Computed values

Crystal & Space group & Case & measured & Theory & Remark & Result \\
\hline
Sr$_{2}$Ta$_{2}$O$_{7}$ & #63 & - & - & r2SCAN & - & depth of the self-trapped electron's level 0.94 eV; electron self-trapping energy 0.13 eV; self-trapping energy of an electron on a metal or metalloid 0.13 eV \\
LiBaSb & #187 & on the lattice of LiBaAs & - & PBEsol & without LO-TO splitting & highest zone-center phonon frequency 451 cm-1 \\
ScNi$_{5}$As & #123 & - & - & r2SCAN & - & electrons per atom (filled shells, Sc 3d) 2.0; band centre from the Fermi level (filled shells, Sc 3d) -2.68 eV; electrons per atom (filled shells, Ni 3d) 8.9; band centre from the Fermi level (filled shells, Ni 3d) -2.13 eV; electrons per atom (filled shells, As 4s) 1.6; band centre from the Fermi level (filled shells, As 4s) -12.88 eV \\
KAsO$_{3}$ & #148 & - & - & G0W0+BSE & - & binding energy of the lowest direct exciton 0.930 eV; refractive index at 589 nm with excitons 1.839 \\
UCs$_{3}$S$_{4}$ & Cmmm & - & - & r2SCAN+rVV10 shifted to the HSE06 gap & - & calculated onset above band gap 0.43 eV; onset of direct absorption at 10 per μm 3.24 eV; direct absorption at 589 nm 0.00 per μm; efficiency of an ideal solar cell 0.5 μm thick by direct absorption 8.1 % \\
TiSi2C3 & P3m1 & - & - & LDA & - & hole mass (harmonic mean over directions) 0.709 m_e \\
Fm-3m NaBr(100) on Fm-3m RbH(100), fit 2 & - & - & - & r2SCAN+rVV10 & - & work of separation 0.174 J/m²; shortest distance across 2.31 Å; interface dipole 0.958 eV \\
Cr$_{2}$TiO$_{4}$ & #141 & - & - & HSE06 & - & calculated band gap 2.75 eV \\
InAlP2 & P-4m2 & +2% uniaxial strain along [001] & InAlP2 (alloy, F-43m): refractive index = 2.9251 (film, at 1735.21 nm, spectroscopic ellipsometry at 1.735 µm) & PBEsol & - & lowest optical phonon at the zone centre (negative if imaginary) 97.53 cm⁻¹; mean electronic relative permittivity 9.596; long-wavelength refractive index (mean over directions) 3.098 \\
monolayer ZrNBr stacked on monolayer GaS & - & - & - & r2SCAN+rVV10 & - & binding energy 13.1 meV/Å²; spacing 3.54 Å; interface dipole -0.0298 eV \\
Cu2Au2Zn3 & R-3m & - & - & r2SCAN & - & electrons per atom (filled shells, Cu 3d) 9.8; band centre from the Fermi level (filled shells, Cu 3d) -2.84 eV; electrons per atom (filled shells, Au 5d) 9.8; band centre from the Fermi level (filled shells, Au 5d) -5.25 eV; electrons per atom (filled shells, Zn 3d) 10; band centre from the Fermi level (filled shells, Zn 3d) -7.93 eV \\
TiMnCoGe & F-43m & (110) surface, 8.1 Å film & - & r2SCAN & doubtful: it includes the strain energy of another functional's geometry & surface energy 1.90 J/m2 \\
MoNiPdPt & P4mm & - & - & r2SCAN & - & mean Bader charge (Mo) 0.77 e; mean Bader charge (Ni) -0.15 e; mean Bader charge (Pd) -0.12 e; mean Bader charge (Pt) -0.49 e \\
γ-P$_{3}$N$_{5}$ & - & - & - & r2SCAN & - & rms displacement at 298 K (P, a) 0.042 Å; rms displacement at 298 K (P, b) 0.055 Å; rms displacement at 298 K (P, c) 0.054 Å; rms displacement at 298 K (N, a) 0.050 Å; rms displacement at 298 K (N, b) 0.070 Å; rms displacement at 298 K (N, c) 0.067 Å \\
SrTiIr & P4/nmm & - & - & r2SCAN & - & elastic constant (C11) 76.2 GPa; elastic constant (C12) 73.1 GPa; elastic constant (C13) 24.3 GPa; elastic constant (C33) 16.9 GPa; elastic constant (C44) 18.2 GPa; elastic constant (C66) 30.5 GPa \\
Ge$_{2}$SiO$_{6}$ & #15 & O vacancy, site 8f at 0.25 0.05 0.71, in the growth that favours it most & - & r2SCAN with HSE06 band edges & further charges may be stable & formation energy with Fermi level in mid gap 0.36 eV \\